DFT results

r2SCAN+rVV10 gives Tl$_3$SnBr$_6$ (R$\bar{3}$, rhombohedral) an occupation n_6s per Tl atom of 1.9, a centre of gravity of the occupied Tl 6s states with respect to the top of the valence band of -4.56 eV, an occupation n_6p per Tl atom of 0.8, an occupation n_5s per Sn atom of 1.6, a centre of gravity of the occupied Sn 5s states with respect to the top of the valence band of -6.41 eV and an occupation n_5p per Sn atom of 1.7.
r2SCAN+rVV10 predicts that AcBr$_3$ (actinium bromide) (P6$_3$/m, hexagonal) has an occupation n_6d per Ac atom of 1.7, an occupation n_5f per Ac atom of 0.4, a centre of gravity of the occupied Ac 5f states with respect to the top of the valence band of -1.39 eV, an occupation n_4p per Br atom of 5.3 and a centre of gravity of the occupied Br 4p states with respect to the top of the valence band of -1.38 eV.
DFT (r2SCAN) predicts that Pd$_3$Cu$_3$Zn$_2$ (Pmmm, orthorhombic) has a 4d-projected local density of states at the Fermi level per eV per palladium atom of 0.17, a 3d-projected local density of states at the Fermi level per eV per copper atom of 0.083 and a 3d-projected local density of states at the Fermi level per eV per zinc atom of 0.010.
r2SCAN+SOC gives mobile holes (h⁺) in HfS$_2$ (hafnium disulfide) (R$\bar{3}$m, rhombohedral) (remark: The undoped crystal's own electrons and holes change the coefficient by 10 μV/K or more up to 10¹⁸ per cm³ at 900 K, and the second set's often at heavier doping and lower temperature too. Those values hang on the gap, and on giving electrons and holes the same relaxation time. r2SCAN usually makes a gap too narrow. HSE06 gives these bands a gap of 1.80 eV) a maximum power factor divided by relaxation time at 300 K of 13 ×10¹⁰ W/(m K² s), a maximum power factor divided by relaxation time at 600 K of 31 ×10¹⁰ W/(m K² s) and a maximum power factor divided by relaxation time at 900 K of 52 ×10¹⁰ W/(m K² s).
hybrid DFT (HSE06) gives BiRuO$_4$(110) surface (C2/c, monoclinic) (top layer O, then Bi, from the bulk band edges) a conduction band minimum below the vacuum level of 5.15 eV.
r2SCAN with HSE06 band edges predicts that Y at the Ba position in Ba$_5$Pt$_2$O$_9$ (P321, trigonal) (site 2d at 1/3 2/3 0.25) has a ZPL energy for hole capture by the 0 charge state of 2.34 eV, a relaxation energy for hole capture in charge state 0 of 1.31 eV, a mean phonon energy ħω for hole capture at q = 0 of 36 meV, a lower-bound Huang-Rhys factor for capture of a hole by the defect with charge 0 of 36.4, a classical activation barrier to radiationless hole capture at a centre of charge 0 of 0.20 eV and a PL band maximum ħω_max for radiative capture of a VBM hole in charge state 0 of 1.03 eV.
r2SCAN with HSE06 band edges predicts that the B vacancy in Li$_4$Ca(BO$_3$)$_2$ (Pnnm, orthorhombic) has a double donor level (+2/+1) above E$_v$ of 0.50 eV, a double donor level (+2/+1) below E$_c$ of 6.18 eV, a donor level (+1/0) above E$_v$ of 2.29 eV, a donor level (+1/0) below E$_c$ of 4.39 eV, an acceptor level (0/-1) above E$_v$ of 2.83 eV and an acceptor level (0/-1) below E$_c$ of 3.85 eV.
DFT (PBEsol) gives Os$_2$O$_5$ (C2/m, monoclinic) a formation energy from the elements of -0.93 eV atom⁻¹.
DFT (PBEsol) gives K$_2$CdSnS$_4$ (I$\bar{4}$2m, tetragonal) (+1.5% biaxial strain in the (110) plane) a lowest optical phonon frequency at Γ (imaginary shown as negative) of 64.15 cm-1, an orientationally averaged electronic relative permittivity ε$_r$,∞ of 5.075 and a long-wavelength index of refraction (isotropic average) of 2.253.
hybrid DFT (HSE06) gives CuC2NH2Br (P-1) a calculated energy band gap of 2.08 eV.
RPA@r2SCAN predicts that AlBP2 (Pmn21) has a formation energy from the elements of -0.41 eV atom⁻¹.
DFT (r2SCAN) predicts that ordered MgGe$_{0.5}$Si$_{0.5}$N$_2$ (Pmn2$_1$, orthorhombic) has a mean on-site force constant Φ$_{ii}$ of Mg of 199 N/m, a mean on-site force constant Φ$_{ii}$ of Ge of 432 N/m, a mean on-site force constant Φ$_{ii}$ of Si of 519 N/m and a mean on-site force constant Φ$_{ii}$ of N of 330 N/m.
r2SCAN with HSE06 band edges predicts that a Ta antisite on the Lu site in M'-type lutetium tantalate (in the growth that favours it most) has a formation energy in the -4 charge state with the Fermi level at the valence band maximum of 23.67 eV.
PET-OMat-S (machine-learned potential) gives Ta3NbCr8 (P-4m2) a mean atomic volume of 13.9 Å³/atom.
DFT (r2SCAN) predicts that LaZnAl$_{11}$O$_{19}$ (P6$_3$mc, hexagonal) has an average La Bader charge of 2.20 e, an average Zn Bader charge of 1.33 e, an average Al Bader charge of 2.58 e and an average O Bader charge of -1.68 e.
r2SCAN+SOC gives TiFe$_2$Pt$_9$ (P4/mmm, tetragonal) a m$_L$(Ti) with spins along the a direction of 0.002 μ_B and an orbital moment μ$_L$ of Ti for spins parallel to the c axis of -0.008 μ_B.
DFT (r2SCAN) predicts that ScBeSi (P63/mmc) has a calculated density of 3.02 g/cm3, an energy above the convex hull of competing phases of -24 meV/atom, an energy of cohesion of 4.79 eV atom⁻¹ and a DOS at the Fermi level of 0.42 per eV per atom.
Experiment gives EuB2O4 (Pbcn) a volume of 12.34 Å³/atom (diffraction). hybrid DFT (HSE06) predicts that α-europium(II) metaborate has a mean atomic volume of 12.5 Å³/atom.
DFT (LDA) gives Mn2CAs2O2 (C2/m) a calculated energy band gap of 0.00 eV.
r2SCAN+U+rVV10 predicts that K$_2$NiBr$_6$ (Fm$\bar{3}$m, cubic) has a bare plasma frequency ω$_{pl}$ of 1.73 eV, a root-mean-square Fermi velocity of 2.49 ×10⁵ m/s, an interconnect figure of merit ρλ of 44.8 ×10⁻¹⁶ Ω m² and a degree of transport spin polarisation of 91 %.
r2SCAN+rVV10 predicts that Rb$_2$BaPbBr$_6$ (P2$_1$/c, monoclinic) has a formation energy from the elements of -1.85 eV atom⁻¹.
DFT (r2SCAN) gives SrPd$_2$Zn$_5$ (Immm, orthorhombic) an elastic stiffness constant C$_{11}$ of 85.0 GPa, an elastic stiffness constant C$_{12}$ of 45.9 GPa, an elastic stiffness constant C$_{13}$ of 48.4 GPa, an elastic stiffness constant C$_{22}$ of 107 GPa, an elastic stiffness constant C$_{23}$ of 54.7 GPa and an elastic stiffness constant C$_{33}$ of 88.5 GPa.
DFT (r2SCAN) gives CaTiSe$_2$ (P$\bar{1}$, triclinic) a maximum local magnetic moment of 1.05 μ_B and a magnetisation μ$_{0M}$ of 0.00 T.
hybrid DFT (HSE06) predicts that vacancy-mediated Zr diffusion on the Ga sublattice in GaAs (gallium arsenide) (zinc-blende, charge state -2) (remark: this method missed its lab check) has a 3D migration barrier of 2.11 eV.